Computed values

[r2SCAN+U] VNiCa2O6 [P2_1/m, no. 11]: ρλ along the worst axis = 59.3 ×10⁻¹⁶ Ω m², transport spin polarization Pt = 100 %
[r2SCAN shifted to the HSE06 gap] CuLi2F6 [Pnnm, no. 58]: index of refraction for a-polarized light (589 nm) = 1.89, refractive index at 589 nm for light polarized along b = 2.10, refractive index along the c axis at 589 nm = 1.95
[r2SCAN] Cu4Au4Zn3 [Immm]: ε2 at 3 eV excluding the intraband (Drude) term = 7.1, ε2 at 5 eV excluding the intraband (Drude) term = 5.0
[AMSET without the carriers' screening of phonons (r2SCAN's bands fitted to HSE06's, with spin-orbit coupling)] Sn3RhCo3Ge3Te6 [R3, no. 146]: Fröhlich scattering fraction for electrons in the impurity-free crystal at 300 K = 91 %, thermoelectric power factor (PF) anisotropy ratio, best/worst axis, with electron doping optimised for the best axis (AMSET, T = 300 K) = 1.1, peak n-type thermoelectric power factor S²σ at 300 K along the most favorable axis, from AMSET = 31.2 μW/(cm K²), electrical conductivity at an electron concentration of 10¹⁹ cm⁻³ and 300 K (AMSET) = 82 S/cm, electron mobility at n = 10¹⁹ cm⁻³ and 300 K (AMSET) = 51 cm²/(V s)
[r2SCAN+D3(BJ)] C8H5ClAs4 [P-1, no. 2]: theoretical Eg (direct) = 1.655 eV
[r2SCAN+rVV10] RhBa4 [Cmmm, no. 65]: ΔHf = -0.17 eV atom⁻¹
[r2SCAN] tripod kagome Mg2Gd3Sb3O14: Vzz(Gd) = -14.7 ×10²¹ V/m², gadolinium electric field gradient (EFG) asymmetry parameter = 0.69, Gd quadrupolar coupling magnitude = 450 MHz, frequency of the uppermost Gd NQR line = 242 MHz, Vzz(Sb) = -15.4 ×10²¹ V/m², antimony electric field gradient (EFG) asymmetry parameter = 0.23
[r2SCAN] monoclinic copper(II) fluoride: total magnetic moment per atom = 0.00 μ_B/atom
[r2SCAN+rVV10] ZrFeCsSe3 [P2_1/m, no. 11]: 5p-projected electron count per Cs site in the occupied bands = 6.0, cesium 5p band centre (filled states only, valence band top at zero) = -9.33 eV, 3d-projected electron count per Fe site in the occupied bands = 6.6, iron 3d band centre (filled states only, valence band top at zero) = -2.60 eV, 4d-projected electron count per Zr site in the occupied bands = 2.8, 4p-projected electron count per Se site in the occupied bands = 4.8
[r2SCAN] Nb8Cu2O21 [C2/m, no. 12]: mean linear CTE at 300 K = 5.1 ppm/°C, mean coefficient of linear thermal expansion from 300 to 1000 K = 6.3 ppm/°C, direction-averaged linear thermal expansivity at 300 K from a full quasi-harmonic calculation = 5.2 ppm/°C, Gruneisen constant at 300 K = 1.18, thermal pressure coefficient γV at 300 K = 3.3 MPa/K, zero-point lattice expansion ΔV/V = 0.59 % of volume
[r2SCAN+rVV10 with HSE06 band edges] ordered In0.2Al0.8Sb [Imm2, no. 44], O substituting for Sb (O_Sb), Wyckoff position 2b at (0, 0.5, 0.22), most favourable chemical potential limit for the defect: E_form at the VBM (q = +1) = 2.66 eV, E_form at the VBM (q = -1) = 3.09 eV, E_form at the VBM (q = -3) = 6.40 eV
[GAM] Mo3NbS2Se6 [P-6m2, no. 187], As substituting for Se (As_Se) (site 3 of 3), 1 of 18 replaced: N(E) within ~0.4 eV of EF = 0.353 states/eV per atom
[PBEsol+DMFT] WCrZr2N4 [C2/m, no. 12]: largest screened d-shell local moment in the paramagnetic phase = 2.709 μB, largest instantaneous d-electron local moment = 2.954 μB
[rVV10] C4N5S3 [P-1], +1% biaxial strain in the (100) plane: atomic volume = 13.7 Å³ per atom [experimental value: unstrained C4N5S3 (P-1): volume 14.26 Å³/atom (293 K, diffraction)]
[r2SCAN+U] Mn2Ti3SbP6O24 [R3, no. 146]: energy above the convex hull = 46 meV/atom, density = 3.46 g cm⁻³, formation energy with SOC = -2.596 eV atom⁻¹
[r2SCAN] Al2PdY [Cmcm, no. 63] (remark: metallic, and in good metals electrons carry most of the heat): electronic part of the thermal conductivity at 300 K derived from the electrical resistivity via the W–F law = 27 W/m·K, K/G = 1.82, longitudinal speed of sound = 5.49 km/s, transverse speed of sound = 3.10 km/s, average sound velocity = 3.44 km/s, θ_Debye = 384 K, minimum lattice thermal conductivity = 0.91 W/m·K
[r2SCAN] AlScZn3O6 [R3m, no. 160]: average net Bader charge per Zn atom = 1.30 e, average net Bader charge per Sc atom = 2.10 e, average net Bader charge per Al atom = 2.58 e, average net Bader charge per O atom = -1.43 e
[r2SCAN+rVV10] In(101) on Ta3N5(110): shortest interfacial contact distance = 2.26 Å, interface dipole potential step ΔV = -0.25 eV
[r2SCAN] Ni4HfMg [F-43m, no. 216]: bulk modulus K = 172 GPa
[r2SCAN+rVV10 with HSE06 band edges] rock-salt barium telluride, I substituting for Te (I_Te), at the chemical potential limit most favorable to the defect: E_form at the VBM (q = +1) = -2.14 eV, E_form at the VBM (q = 0) = 0.12 eV
[r2SCAN] MnTeS [F-43m, no. 216]: magnitude of the spin contribution to the manganese magnetic moment in the presence of SOC = 3.26 μB, magnitude of the spin contribution to the tellurium magnetic moment in the presence of SOC = 0.30 μB
[r2SCAN] SnPd2BaS4 [I-42m, no. 121]: ρλ along the worst axis = 101 ×10⁻¹⁶ Ω m²
[r2SCAN+rVV10] Fm-3m CaF2(111) on F-43m AlP(111)B, fit 3: work of interfacial separation = 0.875 J/m², shortest interfacial contact distance = 1.73 Å, interface dipole potential step ΔV = -0.587 eV
[r2SCAN+rVV10] C8H16CuN8Ni [P-1]: atomic volume = 9.3 Å³ per atom [experimental value: volume 10.11 Å³/atom (diffraction)]